Simulation summary

Ta3Nb2Pt (P4/mmm) | r2SCAN | density of electronic states at ε$_{F}$ 0.77 per eV per atom
L10 NiFe (P4/mmm) | HSE03 (remark: doubtful: it relaxed to a cell whose proportions differ from the given one's by over 8%; without LO-TO splitting) | highest optical phonon frequency at Γ 257 cm-1
Cs$_{2}$MnSe$_{2}$ (Ibam) | r²SCAN+rVV10 | average net Bader charge per Cs atom 0.77 e | average net Bader charge per Mn atom 1.04 e | average net Bader charge per Se atom -1.28 e
y-yttrium disilicate | r2SCAN | mean atomic volume 12.8 Å^3/atom [lab value: volume = 12.79 Å³/atom (diffraction)]
MoPd$_{14}$Cu (P4/mmm) | r2SCAN | mean atomic volume 14.7 Å^3/atom
Rb$_{2}$NpO$_{2}$Cl$_{4}$ (C2/m) | r²SCAN+U | energy above the hull (EAH) 0.0 meV/atom | ρ$_{calc}$ 4.01 g/cm^3
Y$_{3}$Sc$_{2}$SiTe$_{5}$ (C2/m), +1.6% biaxial strain parallel to (010), zero out-of-plane strain | HSE06 | calculated energy band gap 0.00 eV
(10-11)-oriented Nb$_{3}$N$_{2}$ surface (R-3c), 8.7 Å thick layer | r2SCAN | average distance from each atom to its closest neighbor 2.082 Å | separation of the film's two opposite outermost atomic planes 7.483 Å | shortest interatomic contact 1.979 Å
Ag$_{6}$AlSn (P4/mmm) | r2SCAN | mean atoms-in-molecules (AIM) basin volume for Ag 18.2 Å³ | mean atoms-in-molecules (AIM) basin volume for Al 12.2 Å³ | mean atoms-in-molecules (AIM) basin volume for Sn 20.4 Å³
La$_{2}$GaN$_{3}$ (C2/c), Ga on the N site, 4e (0, 0.99, 0.25) | DD-RSH-CAM (remark: further charges may be stable) | E(+4/0) - E$_{VBM}$ 1.64 eV | E$_{CBM}$ - E(+4/0) 1.08 eV | acceptor ionization energy (0/-1) 1.91 eV | E$_{CBM}$ - E(0/-1) 0.81 eV | E(-1/-2) - E$_{VBM}$ 2.40 eV | E$_{CBM}$ - E(-1/-2) 0.32 eV
Pr$_{2}$IrZn (P2$_{1}$/m) | r2SCAN | ρ$_{calc}$ 9.02 g/cm^3 | energy above the convex hull of competing phases -8 meV/atom | DOS at E$_{F}$ 0.83 per eV per atom
Y$_{3}$Pt$_{2}$CuAl$_{3}$ (P-62m) | r2SCAN | DOS within ~0.2 eV of E$_{F}$ 0.574 states/eV per atom